Calculated properties

At the r2SCAN+U level, Li2Mn3Cl8 (space group Cmce) shows an E_f of -1.76 eV atom⁻¹.
According to SOGGA11, In3GaSbAs3 (space group Amm2, no. 38) has an E_f of -0.12 eV atom⁻¹.
At the r2SCAN level, Rb2TeO4 (space group C2/m) shows an E_f of -1.51 eV atom⁻¹.
At the B3LYP level, HgIn2Te4 (space group I-42m, no. 121) shows an E_f of -0.41 eV atom⁻¹.
At the r2SCAN level, GaAlBi2 (space group R3m) shows an E_f of -0.01 eV atom⁻¹.
At the LDA level, Ba2Au3Zn4Ge (space group P-4m2, no. 115) (remark: doubtful: it includes the strain energy of another functional's geometry) shows an E_f of -0.44 eV atom⁻¹.
At the r2SCAN+rVV10 level, MgNi2Bi4 (space group Cmcm, no. 63) shows an E_f of -0.12 eV atom⁻¹.
According to PBEsol, NiMoAs2 (space group P6_3/mmc, no. 194) has an E_f of -0.34 eV atom⁻¹.
At the MACE-MPA-0 (machine-learned potential) level, AgIn2Te3I (space group Cm, no. 8) shows an E_f of -0.40 eV atom⁻¹.
At the r2SCAN+rVV10 level, K8CdZn7As8 (space group P-6m2, no. 187) shows an E_f of -0.58 eV atom⁻¹.
At the r2SCAN level, CaPdAu6 (space group P4/mmm, no. 123) shows an E_f of -0.30 eV atom⁻¹.
According to r2SCAN+U, Zn2CrTa2O8 (space group C2/c, no. 15) has an E_f of -2.54 eV atom⁻¹.
According to r2SCAN, Sr2RhZn2 (space group C2/m, no. 12) has an E_f of -0.35 eV atom⁻¹.
According to PET-OMAD-S (machine-learned potential), SnGe2Si2C (space group Cm) has an E_f of 0.32 eV atom⁻¹.
At the r2SCAN level, La4Pt3 (space group R-3c) shows an E_f of -1.13 eV atom⁻¹.
In the lab, Al2O3 (R-3c) shows a formation enthalpy of -1675.7 kJ/mol, or -3.4735 eV/atom (corundum, single crystal, 298.15 K, combustion calorimetry). According to HSE06, corundum (aluminium oxide) has an E_f of -3.15 eV atom⁻¹.
According to LDA, In5Al3P4Sb4 (space group R3m, no. 160) has an E_f of -0.18 eV atom⁻¹.
According to r2SCAN, Ti6Fe5Ga (space group Immm, no. 71) has an E_f of -0.26 eV atom⁻¹.
According to BEEF-vdW, In4SnSe4 (space group Pa-3) has an E_f of -0.47 eV atom⁻¹.
At the r2SCAN+rVV10 level, SrAgTe2Se4 (space group I-42m, no. 121) shows an E_f of -0.56 eV atom⁻¹.
At the r2SCAN+rVV10 level, Co8Si (space group I4/mmm, no. 139) (remark: doubtful: it includes the strain energy of another functional's geometry) shows an E_f of -0.08 eV atom⁻¹.
At the r2SCAN level, MgBeSnSiN4 (space group Pc, no. 7) shows an E_f of -0.90 eV atom⁻¹.
At the PBEsol level, Sr5La3Ga2V6O24 (space group Cm, no. 8) shows an E_f of -2.84 eV atom⁻¹.
At the SCAN level, YTa2Ge2 (space group I4/mmm, no. 139) (remark: doubtful: it includes the strain energy of another functional's geometry) shows an E_f of -0.63 eV atom⁻¹.
In experiments on YAu2 (I4/mmm), the formation enthalpy is -253.8 kJ/mol (high-temperature direct synthesis calorimetry). At the HSEsol level, YAu2 (space group I4/mmm, no. 139) shows an E_f of -0.90 eV atom⁻¹.
According to PBEsol, Ga4InAs2Sb3 (space group Imm2) has an E_f of -0.15 eV atom⁻¹.
At the r2SCAN level, Na2Al2Po3Te (space group Fmm2, no. 42) shows an E_f of -0.66 eV atom⁻¹.
At the rev-vdW-DF2 level, SnC2N2Te2 (space group P-1, no. 2) (remark: doubtful: it includes the strain energy of another functional's geometry) shows an E_f of 0.38 eV atom⁻¹.
At the r2SCAN level, CsS2O4 (space group P2_1/c, no. 14) shows an E_f of -1.50 eV atom⁻¹.
According to PET-OMAD-S (machine-learned potential), Y2ZnSb (space group Amm2, no. 38) has an E_f of -0.76 eV atom⁻¹.
According to SCAN, NaPbRhH6 (space group F-43m, no. 216) has an E_f of -0.15 eV atom⁻¹.
According to HSE06, Si3F10 (space group P-1, no. 2) has an E_f of -3.13 eV atom⁻¹.